DFT results

* hexagonal NiGa in P6/mmm, no. 191: r2SCAN meta-GGA phonon-limited resistivity at 300 K along the best direction in r2SCAN 2.88 μΩ cm, ratio of the highest to the lowest resistivity by direction in r2SCAN 8.87, phonon-limited resistivity at 77 K by Ziman's formula in r2SCAN 0.99 μΩ cm, rise of the phonon-limited resistivity with temperature at 300 K in r2SCAN 0.37 % per K, Drude lifetime of the electrons at 300 K in r2SCAN 22.1 fs, plasma energy in r2SCAN 5.61 eV
* monoclinic CoP2O7 in P2_1, no. 4: r²SCAN+U density 3.36 g/cm³, energy above competing phases 127 meV/atom
* tetragonal Lu2Hf2O7 in P-4m2, no. 115: r²SCAN+rVV10 volume 12.3 Å³/atom
* Cs3V7O16 in Cm: r²SCAN+U volume 19.2 Å³/atom
* trigonal LaAl2Ge2 in P-3m1, no. 164, -2% uniaxial strain along [0001]: DFT (PBEsol) volume 21.9 Å³/atom; vs measured: unstrained LaAl2Ge2 (P-3m1): volume 22.43 Å³/atom (diffraction)
* cubic NaMg2Au in Fm-3m, no. 225: r2SCAN meta-GGA spin polarisation of the current, negative for the minority spin 0.0 %
* antifluorite Li2Se: HSE06 hybrid DFT theoretical least direct gap 4.39 eV
* orthorhombic MnCoB in Amm2, no. 38: r2SCAN meta-GGA density 7.17 g/cm³, cohesive energy 4.99 eV/atom, states at Fermi level 0.374 per eV per atom
* zinc-blende BN, -3% biaxial strain in the (110) plane: WC mean electron mass 0.38 m_e
* antifluorite Na2Se in Fm-3m: mBJ theoretical smallest direct gap 4.329 eV
* tetragonal NbSiC2 in P-4m2, no. 115: DFT (PBEsol) density of states within about 0.2 eV of the Fermi level 0.293 states/eV per atom, shear modulus (Hill average) 63.61 GPa, Young's modulus (Hill average) 173.3 GPa, elastic constant C11 378.6 GPa, elastic constant C12 87.83 GPa, elastic constant C13 158.0 GPa
* GeSiC2 in P-4m2: DFT (PBEsol) elastic constant C33 351.0 GPa, elastic constant C44 213.5 GPa, Poisson's ratio (Hill average) 0.177, Vickers hardness (empirical estimate) 25.32 GPa, longitudinal speed of sound in a polycrystal 9.566 km/s, transverse speed of sound in a polycrystal 5.993 km/s